Calculated properties

Calculations on Ba6MgPbO2 (Fm-3m) with HSE06 hybrid DFT yield a calculated VBM–CBM gap of 0.00 eV.

Calculations on an oxygen-site vacancy in PbZrO4 (I4_1/a) with DD-RSH-CAM (remark: further charges may be stable) yield an ε(2+/0) − E_v of 2.44 eV and an E_c − ε(2+/0) of 1.10 eV.

With HSE06 hybrid DFT, we obtain for GaSn2Bi (I-42d) a calculated energy gap including spin-orbit interaction of 0.00 eV.

Calculations on Y6NiSi2S14 (P3) with r2SCAN meta-GGA yield a 300 K effective density of valence-band states N_V of 2.8e+20 per cm³, a separation of the two highest valence bands in the VBM spin channel of 0.00 eV and an absolute energy difference between the majority- and minority-spin VBMs of 0.30 eV.

Calculations on Sc2Hf2O7 (C2/m) with r2SCAN+D3(BJ)-ATM (remark: without LO-TO splitting) yield a highest-frequency Γ mode without LO–TO splitting of 930 1/cm.

Calculations on La on Y's site in Y(BH4)3 (Fm-3c) (in equilibrium with the phases into which the crystal would decompose) with r2SCAN with HSE06 band edges (remark: further charges may be stable) yield a formation energy at the VBM for charge state 0 of 0.68 eV.

With r2SCAN+rVV10, we obtain for K2ThF6 (P-62m) a total magnetic moment per atom of 0.00 μB/atom.

With r2SCAN+D3, we obtain for amorphous Ga10Ge5Sb5Te80 (remark: a learned potential made the glass) an E_form of -0.017 eV atom⁻¹.

In experiments on BiInO3 (Pna21), the volume is 13.99 Å³/atom (diffraction). With HSE06 hybrid DFT, we obtain for BiInO3 (Pcca) an average volume per atom of 15.9 Å³ per atom.

With r2SCAN+rVV10, we obtain for AgAlP2S6 (C2) a mean Ag Bader volume of 17.9 Å^3, a mean Al Bader volume of 5.0 Å^3, a mean P Bader volume of 11.1 Å^3 and a mean S Bader volume of 26.3 Å^3.

Calculations on half-Heusler ZrRuSb with r2SCAN meta-GGA yield a specific surface energy of the easiest face in its most favourable termination of 0.53 J m⁻² and an electron work function for the energetically most favorable surface orientation and termination of 4.11 eV.

Experiment gives Sr2Al2SiO7 (P-421m) a formation enthalpy of -941.83 kcal/mol (298 K). With r2SCAN meta-GGA, we obtain for Sr2Al2SiO7 (P2_1) a heat of formation of -3.33 eV atom⁻¹.

With HSE06 hybrid DFT, we obtain for Al4AsBi3 (Pmm2) a heat of formation of -0.14 eV atom⁻¹.

With r2SCAN+U, we obtain for Fe2Mo3O12 (P-1) a formation energy relative to the convex hull of 25 meV atom⁻¹ and a mass per unit volume of 3.90 g/cm^3.

With r2SCAN meta-GGA, we obtain for Zr3AlB4 (Pmmm) an average Zr Bader charge of 1.46 e, an average Al Bader charge of 0.01 e and an average B Bader charge of -1.10 e.

With r2SCAN+rVV10, we obtain for a β-CsSnI3(001) slab (terminated by a half layer of SnI2, with CsI beneath) a scalar surface stress ½ Tr f (positive if tensile) of 0.1 N/m.

With DFT (PBEsol), we obtain for a neutral francium-site vacancy in FrRb2Ag3Sb2 (R-3m) (32-atom simulation cell) (remark: doubtful) a net spin magnetic moment per cell of 0.970 μ_B.

Calculations on UNiRuPt (Pmmm) with r2SCAN meta-GGA yield a modulus of the U atomic spin moment with SO coupling of 0.00 μ_B, a modulus of the Ni atomic spin moment with SO coupling of 0.00 μ_B, a modulus of the Ru atomic spin moment with SO coupling of 0.00 μ_B and a net spin moment with SOC of 0.00 μB per formula unit.

With r2SCAN+rVV10, we obtain for Ca8As5I (I-4) a principal component of the electric field gradient at the iodine site of 2.03 ×10²¹ V/m², a η of the EFG at I of 0.00, a magnitude of the I quadrupole coupling constant of 33.7 MHz and a highest I NQR frequency of 10.1 MHz.

Calculations on Ga4AlSb5 (R3m) with r2SCAN+rVV10 shifted to the HSE06 gap yield a calculated absorption onset relative to the band gap of 0.08 eV, an E_onset (direct absorption, α = 10/μm) of 2.09 eV, a 589 nm absorption coefficient due to k-conserving transitions of 11 per μm and an ideal solar cell efficiency for a 0.5 μm thick absorber with direct absorption only of 27.9 %.

With r2SCAN meta-GGA, we obtain for BaMg2NiGa (P4/mmm) an intensity reflection coefficient at 450 nm of 55 %, an intensity reflection coefficient at 550 nm of 53 %, an intensity reflection coefficient at 633 nm of 47 % and an intensity reflection coefficient at 650 nm of 46 %.

Calculations on La5Cu4Ag (P4/mmm) with r2SCAN meta-GGA yield a ħω_p (intraband, unscreened) of 4.86 eV, a minimum unscreened plasma energy over polarizations of 4.34 eV, a lowest plasmon frequency of 10.86 eV, a plasmonic quality factor −ε_1/ε_2 at 633 nm of 0.17, a fraction of incident sunlight absorbed by an opaque specimen of 41 % and a luminous transmittance of a 10 nm thick film of 30 %.

Calculations on a substitutional fluorine impurity at the sulfur site in chalcopyrite AgAlS2 (I-42d) with r2SCAN with HSE06 band edges yield a spectral width of the emission at T = 300 K (h⁺ capture, initial q = -1) of 0.45 eV.

With r2SCAN meta-GGA, we obtain for KPr(SeO4)2 (P2_1/c) (temperature: 300 K) a lattice contribution to the thermal conductivity along a within one grain of size 100 nm of 0.63 W/m·K, a single-grain lattice thermal conductivity κ_l (b axis, 100 nm grain) of 1.1 W/m·K and a single-grain lattice thermal conductivity κ_l (c axis, 100 nm grain) of 1.1 W/m·K.